Computed values

crystal  space group  case  measured  method  result
RbBi2  Fd-3m  -  Debye temperature = 127 K (single crystal, calorimetric, low-temperature specific heat)  rVV10  longitudinal sound velocity 2.43 km/s; transverse acoustic velocity 1.13 km/s; θ_Debye 112 K
Bi3O4Cl  C2/c  hole transport  -  r2SCAN+SOC  thermopower at 300 K for a doping level of 1e+18 cm⁻³ 686 μV/K; thermopower at 300 K for a doping level of 1e+19 cm⁻³ 488 μV/K; thermopower at 300 K for a doping level of 1e+20 cm⁻³ 291 μV/K; thermopower at 300 K for a doping level of 1e+21 cm⁻³ 111 μV/K
K6AuCl5  C2/m  -  -  r2SCAN+rVV10 shifted to the HSE06 gap  optical absorption edge at 1 μm⁻¹ (direct transitions only) 4.81 eV; calculated absorption onset energy minus bandgap 0.03 eV; optical absorption edge at 10 μm⁻¹ (direct transitions only) 4.86 eV; absorption coefficient at 589 nm from direct transitions 0.00 per μm; ideal solar conversion efficiency of a 0.5 micron thick PV cell without phonon-assisted absorption 0.0 %
ordered Sr0.5Ca0.5NbO3  Pmn21  -  -  r2SCAN  width of the transparency window above the lowest plasmon 2.71 eV; bandwidth of hyperbolic dispersion 0.00 eV; C*ab 65; CIELAB L* 46; a* value 53; b* 37